AsISrZn (R-3m) by DFT-HSE06 → calculated direct band gap 1.22 eV, calculated band gap including spin-orbit coupling 1.10 eV, calculated min. direct gap (incl. SOC) 1.10 eV
Ge2LaY (Pmc21) by DFT-r2SCAN → local magnetic moment on La 0.04 Bohr magnetons, local magnetic moment on Y 0.05 Bohr magnetons
PtSrTi (P4/nmm), constrained to the SrHfPt lattice by DFT-r2SCAN → phonon resistivity ρ_ph perpendicular to c at T = 300 K 26.73 uOhm cm, phonon resistivity ρ_ph parallel to c at T = 300 K 229.3 uOhm cm, electron-phonon interaction constant lambda 0.343, 300 K electron mean free path 5.155 nm
Pd6Sb2Sn (P-62m) by DFT-r2SCAN → R at λ = 450 nm 45 %, R at λ = 550 nm 55 %, R at λ = 633 nm 59 %, R at λ = 650 nm 59 %
Co2FeZn (P4/mmm) by DFT-r2SCAN → formation enthalpy 0.0 eV per atom
AmI2S2 (P-1) by r2SCAN+rVV10 → highest spin moment in any atom-centred sphere 5.80 Bohr magnetons
ordered Cd0.75Zn0.25S0.25Se0.75 (P3m1), tellurium-on-selenium substitution (Te_Se) (site 2 of 3), sublattice concentration 1/12 by GW (G0W0@r2SCAN) → calculated maximum bandgap in the neighbourhood of the Fermi energy 1.446 eV, calculated highest occupied to lowest unoccupied eigenvalue gap 1.446 eV
CuIO2Sr2 (R-3m), ε_biax = -1.6% in the (0001) plane by PET-MAD-S 1.6 (machine-learned potential) → mean atomic volume 23 A^3/atom
BeHg3Te4 (P-43m) by r2SCAN and r2SCAN+rVV10 → static dielectric constant ε_0 19
NaNbN2 (R-3m), holes by r2SCAN + SOC → Seebeck coefficient at 300 K and a carrier concentration of 1e+18 cm⁻³ 522 uV/K, Seebeck coefficient at 300 K and a carrier concentration of 1e+19 cm⁻³ 328 uV/K, Seebeck coefficient at 300 K and a carrier concentration of 1e+20 cm⁻³ 159 uV/K, Seebeck coefficient at 300 K and a carrier concentration of 1e+21 cm⁻³ 68 uV/K
Ti4WRh3 (P4/mmm) by DFT-r2SCAN → spectral width of the hyperbolic regime 0.00 eV, mean imaginary part of the interband dielectric function from 800 to 2500 nm 42
Bi2CuZr6 (P-62m) by SevenNet-0 (machine-learned potential) → lowest q = 0 optical phonon frequency ν_opt (minus sign if imaginary) 15.35 1/cm
a-Si-N-C-H (27 at.% N, 21 at.% C and 9 at.% H, balance Si, 2.811 g/cm3) by r2SCAN+rVV10 (remark: a learned potential made the glass) → minimum thermal conductivity at 300 K (Cahill-Pohl model) 1.6 W/(m·K), high-T Cahill-Watson-Pohl minimum thermal conductivity 2.6 W/(m·K), speed of sound (longitudinal) 10.2 km/s, transverse sound speed c_T 6.25 km/s
CuSe7SnY3 (P63) by DFT-r2SCAN → Pugh's ductility index (B/G) 2.19, longitudinal sound velocity v_L 3.92 km/s, transverse acoustic velocity 2.09 km/s, Debye-averaged speed of sound 2.33 km/s, Debye characteristic temperature 239 K, glass limit of κ_lat 0.53 W/(m·K)
Al2C2Sr (P-3m1) by DFT-r2SCAN → elastic constant C11 274 GPa, elastic constant C12 45.8 GPa, elastic constant C13 47.6 GPa, elastic constant C33 269 GPa, elastic constant C44 101 GPa, elastic constant C14 -6.9 GPa
CoRu3Si4Sr2 (P-4m2) by DFT-r2SCAN → occupation n_3d per Co atom 8.1, occupied Co 3d band center relative to the Fermi level -1.65 eV, occupation n_4d per Ru atom 7.7, occupied Ru 4d band center relative to the Fermi level -2.51 eV, occupation n_3p per Si atom 2.9, occupied Si 3p band center relative to the Fermi level -3.20 eV
Bi2Se3O10(11-1) deposited on MgO(100) by r2SCAN+rVV10 with HSE06 band edges → hole barrier from Bi2Se3O10 into MgO -1.14 eV, electron barrier from MgO into Bi2Se3O10 -3.14 eV
Mg3V2O8 (Cmce) by DD-r2SCANH → excess of the smallest direct bandgap over the fundamental bandgap at the DD-r2SCANH level 0.01 eV
NiB (nickel monoboride) (Cmcm), (110) surface plane, terminated by Ni over B by DFT-r2SCAN → Ni surface-atom displacement along the outward normal, referenced to the slab center -0.33 angstrom
Cl8CrLi5 (Cmmm) by r2SCAN+U → r.m.s. amplitude of vibration of lithium parallel to the a axis at 298 K 0.171 angstrom, Li rms displacement from equilibrium along b, ⟨u_b²⟩^(1/2), at 298 K 0.169 angstrom, root mean square atomic displacement (Li, ∥ c, 298 K) 0.160 angstrom, r.m.s. amplitude of vibration of chromium parallel to the a axis at 298 K 0.108 angstrom, Cr rms displacement from equilibrium along b, ⟨u_b²⟩^(1/2), at 298 K 0.098 angstrom, root mean square atomic displacement (Cr, ∥ c, 298 K) 0.101 angstrom
AsInSe3 (Cmc21), n-type carriers by r2SCAN + SOC (remark: The undoped crystal's own electrons and holes change the coefficient by 10 μV/K or more up to 10¹⁸ per cm³ at 900 K, and the second set's often at heavier doping and lower temperature too. Those values hang on the gap, and on giving electrons and holes the same relaxation time. r2SCAN usually makes a gap too narrow. HSE06 gives these bands a gap of 1.12 eV) → Seebeck coefficient at 600 K and a carrier concentration of 1e+18 cm⁻³ -517 uV/K, Seebeck coefficient at 600 K and a carrier concentration of 1e+19 cm⁻³ -330 uV/K, Seebeck coefficient at 600 K and a carrier concentration of 1e+20 cm⁻³ -184 uV/K, Seebeck coefficient at 600 K and a carrier concentration of 1e+21 cm⁻³ -84 uV/K
Ba6Ni5O15(01-12) surface (R32), terminated by O (out of BaO) over O, Ni, O, 2 Ba (out of Ba2O) and 2 O, from the bulk band edges by r2SCAN+U → surface electron affinity χ 3.6 eV
Hg2Mg2O6Ru (C2/m) by DFT-r2SCAN → occupation n_5d per Hg atom 9.7, VBM-referenced center of mass of the occupied Hg 5d partial DOS -7.77 eV, occupation n_4d per Ru atom 5.9, VBM-referenced center of mass of the occupied Ru 4d partial DOS -3.25 eV, occupation n_2p per O atom 5.1, VBM-referenced center of mass of the occupied O 2p partial DOS -3.86 eV
CuNi (Fd-3m) by DFT-r2SCAN → mean atomic volume 11 A^3/atom
a-Ge0.32As0.28Se0.4 by r2SCAN+rVV10 (remark: a learned potential made the glass) → harmonic specific heat at 500 K 0.322 J/(g K), harmonic specific heat at 600 K 0.324 J/(g K)
monoclinic zirconia (P21/c), tin-on-zirconium substitution (Sn_Zr) by r2SCAN with HSE06 band edges (remark: further charges may be stable) → zero-phonon line energy E_ZPL for capture of a hole by the defect with charge -2 4.19 eV, reorganisation energy λ for hole capture by a centre of charge -2 0.96 eV, ⟨ħω⟩ (h⁺ capture, initial q = -2) 63 meV, lower bound on the electron–phonon coupling strength (Huang–Rhys S) for hole capture at defect charge -2 15.2, ΔE_b (classical, nonradiative hole capture, q = -2) 2.70 eV, PL peak position for radiative hole capture by the -2 charge state 3.22 eV
Bi4Ge3O12 (bismuth germanate) (I-43d), antimony-on-germanium substitution (Sb_Ge) by r2SCAN with HSE06 band edges → E(+/−) - E_VBM 2.56 eV, E_CBM - E(+/−) 2.39 eV
B6Cu9O22Ti2 (P-1) by r2SCAN+U → mean atomic volume 11 A^3/atom [measured: volume = 10.87 Å³/atom (diffraction)]
CuBC4N4 (copper(I) tetracyanoborate) (P-43m), (110) surface plane, terminated by N over C, from the bulk band edges by DFT-HSE06 → surface electron affinity χ 3.5 eV
BaB2Se4 (Cc), K on Ba's site, in the growth that favours it most by r2SCAN+rVV10 with HSE06 band edges (remark: further charges may be stable) → formation energy at the VBM for charge state 0 0.70 eV, formation energy at the VBM for charge state -1 1.26 eV
AsBaCuS4 (I-4) by r2SCAN+rVV10 → electron eff. mass (ab plane) 1.3 m_0, c-axis electron effective mass 2.3 m_0
Mg2Pd3Pt9Sc2 (Cm), Cm ordered phase, 42% dissimilar pairs by PET-OMAD-S (machine-learned potential) → formation enthalpy -0.8 eV per atom